Crystal; Symmetry; Case; Theory; Remark; Cell volume per atom [Å^3/atom]; measured
cadmium oxide; P6₃mc; -; vdW-DF2; -; 17.7; CdO (Fm-3m): volume 12.94 Å³/atom (diffraction)
sodium iron phosphide (NaFeP); P4/nmm; -; MACE-MPA-0 (machine-learned potential); -; 16.1; -
U2Ir3Ga; P63/mmc; -; r²SCAN; -; 17.6; -
Rh2TiSn; I4/mmm; -; r²SCAN; -; 15.5; -
copper bismuth sulfide (CuBiS₂); R3̄m; -; r²SCAN; -; 19.8; CuBiS2 (Pnma): volume 21.85 Å³/atom (diffraction)
chromium cadmium carbide (Cr₂CdC); Cm; 120° spin spiral; DFT-LDA; doubtful; 11.7; -
silver antimonide (Ag₃Sb₂); Ibam; -; HSE; -; 22.2; -
Ti-Pd compound TiPd₂; I4/mmm; uniaxially strained by +2% along [100]; PET-OMAD-S (machine-learned potential); -; 14.9; -